α-HgS: calculated and measured properties

### Entropy at 300 K
| source | value | notes |
|---|---|---|
| GGA-PBEsol | 86.4 J/(K mol HgS) | calculated |
| r²SCAN | 86.44 J/(K mol HgS) | calculated |
| PET-OMAD-S (machine-learned potential) | 86.32 J/(K mol HgS) | calculated |
| expt. | 82 J/(mol K) | standard entropy, red, 298 K |

### Longitudinal speed of sound
| source | value | notes |
|---|---|---|
| PET-OMAD-S (machine-learned potential) | 2.263 km/s | calculated |
| r²SCAN | 2.071 km/s | calculated |
| DFT-LDA | 2.703 km/s | calculated |
| PET-OMat-S (machine-learned potential) | 1.611 km/s | calculated |
| GGA-PBEsol | 2.236 km/s | calculated |
| r²SCAN+rVV10 | 2.34 km/s | calculated |
| expt. | 2.4 km/s | cinnabar |

### Static dielectric constant
| source | value | notes |
|---|---|---|
| r²SCAN+rVV10 | 16.9 | calculated |
| r²SCAN and r²SCAN+rVV10 | 16.9 | calculated |
| r²SCAN | 13.26 | calculated |
| expt. | 20 | cinnabar, at 1 MHz |

### Density
| source | value | notes |
|---|---|---|
| GGA-PBEsol | 8.299 g/cm³ | calculated |
| r²SCAN+D3(BJ) | 7.999 g/cm³ | calculated |
| HSE06+D3 | 7.599 g/cm³ | calculated |
| r²SCAN | 7.602 g/cm³ | calculated |
| rev-vdW-DF2 | 7.954 g/cm³ | calculated |
| r²SCAN+rVV10 | 8.11 g/cm³ | calculated |
| PBE+D3(BJ) | 8.112 g/cm³ | calculated |
| r²SCAN+D4 | 7.92 g/cm³ | calculated |
| rVV10 | 7.64 g/cm³ | calculated |
| expt. | 8.1 g/cm³ | alpha, 298 K |
| expt. | 8.2 g/cm³ | cinnabar, calculated from X-ray cell |
| expt. | 8.187 g/cm³ | cinnabar, 298 K, X-ray density |

### Electronic dielectric constant
| source | value | notes |
|---|---|---|
| r²SCAN and r²SCAN+rVV10 | 7.65 | calculated |
| r²SCAN | 7.63 | calculated |
| HSE | 7.06 | calculated |
| r²SCAN+rVV10 and r²SCAN | 7.65 | calculated |
| r²SCAN+rVV10 shifted to the HSE06 gap | 7.5 | calculated |
| expt. | 7.9 | α, along c |
| expt. | 6.9 | in the basal plane, optical measurement below the gap |
| expt. | 6.3 | α, in the basal plane |
| expt. | 8.4 | along c, optical measurement below the gap |

### Lattice constant c
| source | value | notes |
|---|---|---|
| r²SCAN+rVV10 | 9.535 Å | calculated |
| r²SCAN | 9.647 Å | calculated |
| HSE06+D3 | 9.618 Å | calculated |
| r²SCAN+D3(BJ) | 9.556 Å | calculated |
| PBE+D3(BJ) | 9.51 Å | calculated |
| GGA-PBEsol | 9.411 Å | calculated |
| rVV10 | 9.7 Å | calculated |
| rev-vdW-DF2 | 9.543 Å | calculated |
| expt. | 9.51 Å | cinnabar |
| expt. | 9.489 Å | α (cinnabar) |

### Highest zone-center phonon (calculated without LO-TO splitting)
| source | value | notes |
|---|---|---|
| rVV10 | 309.2 cm⁻¹ | calculated |
| r²SCAN+rVV10 | 339 cm⁻¹ | calculated |
| PET-MAD-S 1.6+D3(BJ) (machine-learned potential) | 336.6 cm⁻¹ | calculated |
| HSE06+D3 | 358.6 cm⁻¹ | calculated |
| PET-OMAD-S (machine-learned potential) | 328.7 cm⁻¹ | calculated |
| PET-OMat-S+D3(BJ) (machine-learned potential) | 320.4 cm⁻¹ | calculated |
| HSE06+D3(BJ) | 349.9 cm⁻¹ | calculated |
| DFT-LDA | 320.9 cm⁻¹ | calculated |
| PBEsol+D3(BJ) | 311.1 cm⁻¹ | calculated |
| GGA-PBEsol | 326.4 cm⁻¹ | calculated |
| PET-OMAD-S+D3(BJ) (machine-learned potential) | 323.6 cm⁻¹ | calculated |
| r²SCAN | 344.5 cm⁻¹ | calculated |
| PBE+D3(BJ) | 321.6 cm⁻¹ | calculated |
| r²SCAN+D3(BJ) | 340.9 cm⁻¹ | calculated |
| expt. | 342 cm⁻¹ | Raman and infrared spectroscopy |
| expt. | 347.6 cm⁻¹ | cinnabar, powder, Raman spectroscopy |

### Band gap
| source | value | notes |
|---|---|---|
| r²SCAN | 1.70 eV | calculated |
| r²SCAN+rVV10 | 1.64 eV | calculated |
| HSE | 2.21 eV | calculated |
| optB86b-vdW | 1.04 eV | calculated |
| GW (G₀W₀@HSE06) | 2.63 eV | calculated |
| GW (G₀W₀@PBE) | 1.98 eV | calculated |
| MN15-L | 2.26 eV | calculated |
| evGW0@r²SCAN | 2.51 eV | calculated |
| vdW-DF | 0.70 eV | calculated |
| GGA-PBE | 1.28 eV | calculated |
| LDA+SOC | 1.27 eV | calculated |
| DFT-LDA | 1.09 eV | calculated |
| GW (G₀W₀@LDA) | 1.88 eV | calculated |
| GW (G₀W₀@r²SCAN) | 2.36 eV | calculated |
| expt. | 2.1 eV | red form |
| expt. | 2.0 eV | red form |
| expt. | 2.27 eV | roughly, an optical gap, at an unstated temperature |
| expt. | 2.07 eV | red |